crystal  space group  method  coefficient of the T-linear term in the electronic heat capacity [mJ/(mol K²)]  experiment
SrMoO3  Imma  PBEsol+DMFT  6.305  Sommerfeld coefficient = 7.9 mJ/(mol K²) (roughly, from the heat capacity, on single crystals)
MoCS  Cmc21  PBEsol+DMFT  1.551  -
NbS  No. 109  PBEsol+DMFT  2.794  -
Ni2Ag2SnSb  No. 99  PBEsol+DMFT  7.956  -